DFT results

## La8SiSe4S3 (R-3m)
r2SCAN+rVV10 results
permittivity at 633 nm (ε1): 0.53
permittivity at 633 nm (ε2): 4.0

## LiAu2Al (Fm-3m)
HSE06 results
density of states within about 0.2 eV of the Fermi level: 0.214 states/eV per atom
mean Fermi velocity: 14.95 10⁵ m/s

## Hf4CuP (P4/mcc), (001)-oriented surface, terminated by CuP over 4 Hf
r2SCAN results
work function: 4.39 eV

## non-crystalline Si:H (33 at.% H, mass density 2.074 g cm⁻³)
r2SCAN+rVV10 results
remark: a learned potential made the glass
harmonic heat capacity (500 K): 1.03 J/(g K)
harmonic heat capacity (600 K): 1.08 J/(g K)

## ScGa2Sn (P4/mmm)
r2SCAN results
reflectance (450 nm): 63 %
reflectance (550 nm): 71 %
reflectance (633 nm): 70 %
reflectance (650 nm): 70 %

## Sc5PtAl4 (P4/mmm)
r2SCAN results
states at the Fermi level: 0.38 per eV per atom

## AuScTe2 (P-421m)
r2SCAN+rVV10 results
nearest neighbours (Au–Te): 2.78 Å
nearest neighbours (Sc–Te): 2.87 Å

## Ca2PtO4 (Cmmm)
HSE06 results
volume: 14.4 Å³/atom

## Ti4N3 (C2/m)
r2SCAN results
density: 5.15 g/cm³
energy above competing phases: 1 meV/atom
cohesive energy: 6.49 eV/atom
states at Fermi level: 0.48 per eV per atom

## Cr3RuN (Pm-3m)
r2SCAN results
volume: 11.8 Å³/atom

## Sr2GeO4 (I4/mmm)
RS-DDH results
calculated band gap: 5.46 eV

## CaNbGe (P4/nmm)
r2SCAN results
electrons per atom (filled shells, Nb 4d): 4.3
band centre from the Fermi level (filled shells, Nb 4d): -1.46 eV
electrons per atom (filled shells, Ge 4s): 1.5
band centre from the Fermi level (filled shells, Ge 4s): -8.20 eV
electrons per atom (filled shells, Ge 4p): 3.6
band centre from the Fermi level (filled shells, Ge 4p): -1.92 eV

## L12 ZrAl3 (Pm-3m)
r2SCAN results
shear modulus: 75 GPa
Young's modulus: 184 GPa
measured: ZrAl3 (I4/mmm): Young's modulus = 200 GPa (295 K, Berkovich nanoindentation)

## calcium orthostannate (Ca2SnO4) (Pbam), +2% biaxial strain in the (100) plane
HSE06 results
lattice constant a: 5.682 Å
lattice constant b: 9.952 Å
lattice constant c: 3.331 Å
density: 4.634 g/cm³
mean distance to the nearest neighbour: 2.161 Å
shortest distance from Sn to its first shell of neighbours: 2.034 Å
measured: Ca2SnO4 (orthorhombic Pb2PtO4-type, Pbam): a = 5.75, b = 9.699, c = 3.266 Å (powder XRD, on the paper's own axes)

## Ba4CaMg (P4/mmm)
r2SCAN results
mean Bader charge (Ba): 0.48 e
mean Bader charge (Ca): -0.68 e
mean Bader charge (Mg): -1.25 e

## Ba3MgTaNbO9 (P3m1)
HSE06 results
electronic permittivity: 4.16
refractive index: 2.04
birefringence: 0.025
reflectance below the gap: 0.117
electronic polarisability: 25.2 Å³ per formula unit

## Hf2Zr2VN5 (C2/m), (110)-oriented surface, 11.9 Å film
HSE06 results
calculated band gap: 0.00 eV

## NiGaP (F-43m)
HSE06 results
density of states within about 0.2 eV of the Fermi level: 0.226 states/eV per atom
mean Fermi velocity: 7.041 10⁵ m/s

## V4WMn5 (P4/mmm)
r2SCAN results
bulk modulus: 105 GPa

## barium ditelluride (BaTe2) (I4/mcm), Sb at the Te position
HSE06 results
transition level above valence band (0/-1): 0.24 eV
transition level below conduction band (0/-1): 0.88 eV

## Sc3NiPd2 (P4/mmm)
r2SCAN results
plasma energy: 6.3 eV
root mean square Fermi speed: 0.65 ×10⁶ m/s
states of both spins at Fermi level: 0.61 per eV per atom
electron phonon coupling lambda: 0.35
transport electron phonon coupling: 0.42
phonon energy below which half of the transport coupling lies: 9.7 meV

## Ba3AlAs3 (Cmce), (001) surface, ending in Ba over 2 Ba
r2SCAN+rVV10 results
surface energy: 0.46 J/m2

## Re2B3 (P-3m1)
PBEsol results
density: 14.09 g/cm³
energy above competing phases: 2 meV/atom
states at Fermi level: 0.27 per eV per atom

## Hg3Se2Cl2 (I2_13), Se vacancy
DD-RSH-CAM results
remark: further charges may be stable
transition level above valence band (+2/0): 2.18 eV
transition level below conduction band (+2/0): 1.36 eV
transition level above valence band (0/-2): 3.13 eV
transition level below conduction band (0/-2): 0.41 eV